Computed values

| Crystal | Space group | System | Method | Remark | Result | measured |
|---|---|---|---|---|---|---|
| elpasolite Cs2NaScBr6 | Fm-3m | - | r2SCAN+rVV10 | - | electron effective mass 3.50 m_0 | - |
| RbHoSe2(10-11) | R-3m, No. 166 | top layer half a plane of Rb, then Se, from the bulk band edges | r2SCAN+rVV10 | 4f levels left out | valence band maximum below the vacuum level 4.4 eV | - |
| Ti2Ni9In | P4/mmm, No. 123 | - | r2SCAN | - | Vzz at the Ti nucleus 0.25 ×10²¹ V/m²; η of the EFG at Ti 0.00; absolute value of eQV_zz/h at the titanium nucleus 1.48 MHz; position of the highest-frequency peak in the titanium NQR spectrum 0.318 MHz; Vzz at the In nucleus 1.36 ×10²¹ V/m²; η of the EFG at In 0.00 | - |
| corundum (alumina) | - | Mo at an interstitial site (Mo_i), in the growth limit that most favours this defect | r2SCAN with HSE06 band edges | - | ΔEf(q = +1) with the Fermi energy at the VBM 6.05 eV; ΔEf(q = 0) with the Fermi energy at the VBM 12.13 eV; ΔEf(q = -2) with the Fermi energy at the VBM 27.16 eV | - |
| BaZnF4 | Cmc21 | - | BEEF-vdW | - | aggregate shear modulus 21.7 GPa; polycrystalline Young's modulus E 57.2 GPa; isotropic Poisson ratio ν 0.319; elastic stiffness constant C11 107 GPa; elastic stiffness constant C12 37.8 GPa; elastic stiffness constant C13 55.4 GPa | - |
| LuRh3B2 | P6/mmm, No. 191 | - | r2SCAN | - | calculated band gap 0.0 eV | - |
| CuNb2Sb3 | P-4m2 | +1.5% uniaxial strain along [001] | PBEsol | without LO-TO splitting | ω_max(Γ) 225 cm-1 | - |
| SrBiCuOSe2 | P21/m | at 300 K | r2SCAN | - | median velocity of phonons carrying heat along the worst-conducting direction 1.6 km s⁻¹; median lifetime of phonons carrying heat along the worst-conducting direction 8.4 ps | - |
| RaMnOsO6 | C2, No. 5 | - | r2SCAN+U | - | mean atoms-in-molecules (AIM) basin volume for Ra 29.6 Å³; mean atoms-in-molecules (AIM) basin volume for Mn 6.8 Å³; mean atoms-in-molecules (AIM) basin volume for Os 10.4 Å³; mean atoms-in-molecules (AIM) basin volume for O 14.5 Å³ | - |
| CaLaGa3S7 | P21, No. 4 | Mg dopant on a Ga site (Mg_Ga), 2a site (0.51, 0.15, 0.76), most favorable growth conditions for the defect | r2SCAN with HSE06 band edges | - | ΔEf(q = +1) with the Fermi energy at the VBM 1.33 eV; ΔEf(q = 0) with the Fermi energy at the VBM 1.40 eV; ΔEf(q = -1) with the Fermi energy at the VBM 2.27 eV | - |
| trigonal Mg4Ta2O9(0001)/orthorhombic GeSe(100) heterojunction | - | - | r2SCAN+rVV10 with HSE06 band edges | - | VBO (Mg4Ta2O9 − GeSe) -1.81 eV; CBO (Mg4Ta2O9 − GeSe) 2.75 eV | - |
| cubic spinel cadmium indate | - | - | revTPSS | - | volume per atom 14 Å^3/atom | volume = 13.75 Å³/atom (diffraction) |
| Pb2NpCl8 | C2/m | - | r2SCAN+rVV10 | - | electron density-of-states effective mass 8.5 m_0; effective density of states at the conduction band edge at room temperature 6.2e+20 cm^-3; ΔE to next CB (same spin) 0.00 eV; exchange splitting between the conduction band minima of the two spin channels 0.59 eV; effective hole mass 9.2 m_0; valence-band density-of-states effective mass 6.0 m_0 | - |
| Sc2GaTe | Cmcm, No. 63 | - | r2SCAN | - | volume-specific absorption cross-section σ_abs/V of a small sphere in H₂O (400–700 nm) 17 μm²/μm³; volume-specific absorption cross-section σ_abs/V of a small sphere in H₂O (700–1350 nm) 7.8 μm²/μm³ | - |
| Ti3SnO8 | Immm | O 1s core level | HSE06 | - | VBM-referenced binding energy (BE) 526.73 eV | - |
| hexagonal cuprous ferrite | - | - | r2SCAN+U | - | Vzz at the O nucleus 3.04 ×10²¹ V/m²; η of the EFG at O 0.03; absolute value of eQV_zz/h at the oxygen nucleus 1.88 MHz; position of the highest-frequency peak in the oxygen NQR spectrum 0.564 MHz | - |
| half-Heusler HfPtGe | F-43m, No. 216 | +2.4% (111) biaxial strain | HSE06 | - | calculated minimum vertical band gap 1.530 eV | - |
| Ho3CuGeS7 | P63 | - | r2SCAN | without LO-TO splitting | ω_max(Γ) 425 cm-1 | - |
| BaMn2(PO4)2 | R-3, No. 148 | - | r2SCAN+U and HSE06 | - | static dielectric constant ε0 10 | - |
| SrSbS2F | P-1, No. 2 | La dopant on a Sr site (La_Sr), most favourable growth environment for this defect, position 2i, (x, y, z) = (0.27, 0.02, 0.89) | r2SCAN+rVV10 with HSE06 band edges | further charges may be stable | ΔEf(q = +1) with the Fermi energy at the VBM -1.85 eV | - |
| LuZnPO | R-3m | -2.4% uniaxial strain along [1-100], other dimensions held | PBEsol | - | frequency of the lowest Γ-point optical mode (negative values denote imaginary frequencies) 81.90 cm-1 | - |
| EuRu2Ge2 | I4/mmm | - | r2SCAN | - | DOS at the Fermi level 0.73 per eV per atom | - |
| Ra3Sr3S5O | Cm, No. 8 | - | r2SCAN | - | density ρ 5.198 g/cm3; average nearest-neighbor distance 2.929 angstrom; cell parameter a 7.570 angstrom; cell length b 13.14 angstrom; unit cell dimension c 7.609 angstrom; β (conventional cell) 109.4 ° | - |
| titanium tetrachloride | P21/c, No. 14 | - | r2SCAN+rVV10 | - | Vzz at the Ti nucleus 0.29 ×10²¹ V/m²; η of the EFG at Ti 0.63; absolute value of eQV_zz/h at the titanium nucleus 1.75 MHz; position of the highest-frequency peak in the titanium NQR spectrum 0.359 MHz | - |